Computed values

revPBE+D3 predicts that potassium iodide [Fm-3m] (remark: without LO-TO splitting) has a highest-frequency Γ mode without LO–TO splitting of 105 cm^-1. As measured, KI (Fm-3m) has a highest zone-centre phonon of 101 cm⁻¹ (film, far-infrared transmission).
SevenNet-l3i5 (machine-learned potential) predicts that Ti5TaIr2 [P-4m2] (remark: without LO-TO splitting) has a highest-frequency Γ mode without LO–TO splitting of 326 cm^-1.
PET-OMat-S (machine-learned potential) predicts that CdBiS2I [C2/m] (remark: without LO-TO splitting) has a highest-frequency Γ mode without LO–TO splitting of 290 cm^-1.
r2SCAN+U gives TaMoO4 [I41md] (remark: without LO-TO splitting) a highest-frequency Γ mode without LO–TO splitting of 836 cm^-1.
PBEsol predicts that CaIrSn [P4/nmm] (1.5 GPa) (remark: without LO-TO splitting) has a highest-frequency Γ mode without LO–TO splitting of 214 cm^-1.
PBEsol gives AuMgBi [C2/m] (using the AgMgBi cell parameters) (remark: without LO-TO splitting) a highest-frequency Γ mode without LO–TO splitting of 239 cm^-1.
r2SCAN+rVV10 predicts that aluminum monotelluride [R3m] (remark: without LO-TO splitting) has a highest-frequency Γ mode without LO–TO splitting of 438 cm^-1.
SevenNet-l3i5 (machine-learned potential) gives BaWF6 [Fm-3m] (remark: without LO-TO splitting) a highest-frequency Γ mode without LO–TO splitting of 598 cm^-1.
PET-OMat-S (machine-learned potential) gives Cd3Hg2Se5 [R3m] (under biaxial strain of +1% in the (10-10) plane) (remark: without LO-TO splitting) a highest-frequency Γ mode without LO–TO splitting of 175 cm^-1.
r²SCAN gives Sn4O(PO4)2 [P21/c] (remark: without LO-TO splitting) a highest-frequency Γ mode without LO–TO splitting of 1128 cm^-1.
r²SCAN gives Ti3Bi2 [R-3m] (remark: without LO-TO splitting) a highest-frequency Γ mode without LO–TO splitting of 242 cm^-1.
r²SCAN gives Y3Ta2N6 [I4/mmm] (remark: has imaginary modes; without LO-TO splitting) a highest-frequency Γ mode without LO–TO splitting of 826 cm^-1.
PBEsol predicts that WAg [Pm-3m] (remark: without LO-TO splitting) has a highest-frequency Γ mode without LO–TO splitting of 160 cm^-1.
r²SCAN predicts that Ta2Al3Sn [Fmmm] (remark: without LO-TO splitting) has a highest-frequency Γ mode without LO–TO splitting of 365 cm^-1.
PET-MAD-S 1.6+D3(BJ) (machine-learned potential) predicts that BiSBr [P21/m] (remark: without LO-TO splitting) has a highest-frequency Γ mode without LO–TO splitting of 255 cm^-1. In experiments on BiSBr (Pnma), the highest zone-centre phonon is 287 cm⁻¹ (at room temperature, by Raman spectroscopy, on crystals).
PET-MAD-S 1.6 (machine-learned potential) predicts that Nb2Ni3RhAl6 [I4mm] (at 20 GPa) (remark: without LO-TO splitting) has a highest-frequency Γ mode without LO–TO splitting of 433 cm^-1.
PET-MAD-S 1.6 (machine-learned potential) gives ZrHf2Ru3 [P4/mmm] (remark: without LO-TO splitting) a highest-frequency Γ mode without LO–TO splitting of 231 cm^-1.
PBEsol gives Cu2ZnIn2Se3S2 [Cm] (remark: without LO-TO splitting) a highest-frequency Γ mode without LO–TO splitting of 327 cm^-1.
r²SCAN gives BaCaAg2Sn2 [Imm2] (-1.5% biaxial strain in the (100) plane) (remark: without LO-TO splitting) a highest-frequency Γ mode without LO–TO splitting of 158 cm^-1.
PBEsol predicts that SiSn [P63mc] (-2% biaxial strain in the (0001) plane) (remark: without LO-TO splitting) has a highest-frequency Γ mode without LO–TO splitting of 357 cm^-1.
r2SCAN+rVV10 gives RePCl9 [P-1] (remark: without LO-TO splitting) a highest-frequency Γ mode without LO–TO splitting of 658 cm^-1.
r2SCAN+U predicts that Ba3Ta2MoO9 [P-3m1] (remark: without LO-TO splitting) has a highest-frequency Γ mode without LO–TO splitting of 733 cm^-1.
HSE06 gives Ni4TiGe3 [Im-3m] (remark: without LO-TO splitting) a highest-frequency Γ mode without LO–TO splitting of 269 cm^-1.
HSE06+D3(BJ) gives ZrMo3S5Te3 [P3m1] (remark: without LO-TO splitting) a highest-frequency Γ mode without LO–TO splitting of 472 cm^-1.
PBEsol gives α-niobium dioxide [I4_1/a] (remark: without LO-TO splitting) a highest-frequency Γ mode without LO–TO splitting of 747 cm^-1.
r2SCAN+U gives ZnNi2O3(O2) [C2/m] (remark: has imaginary modes; without LO-TO splitting) a highest-frequency Γ mode without LO–TO splitting of 1171 cm^-1.
r2SCAN+rVV10 predicts that C8H6Br2Cl2CuN4 [P21/c] (remark: without LO-TO splitting) has a highest-frequency Γ mode without LO–TO splitting of 3207 cm^-1.
SevenNet-0 (machine-learned potential) predicts that NaCuHgSnSe4 [I-4] (under biaxial strain of -2.4% in the (110) plane) (remark: without LO-TO splitting) has a highest-frequency Γ mode without LO–TO splitting of 202 cm^-1.
PBEsol predicts that half-Heusler TiPdGe (remark: without LO-TO splitting) has a highest-frequency Γ mode without LO–TO splitting of 249 cm^-1.
r²SCAN predicts that Bi2SnO5 [Pnma] (remark: has imaginary modes; without LO-TO splitting) has a highest-frequency Γ mode without LO–TO splitting of 823 cm^-1.
r²SCAN gives zinc blende magnesium sulphide (remark: without LO-TO splitting) a highest-frequency Γ mode without LO–TO splitting of 338 cm^-1. Experimentally, MgS (Fm-3m) has a highest zone-centre phonon of 240 cm⁻¹ (infrared spectroscopy).
r²SCAN predicts that Ti5Zn4Al [P4/mmm] (remark: doubtful; without LO-TO splitting) has a highest-frequency Γ mode without LO–TO splitting of 321 cm^-1.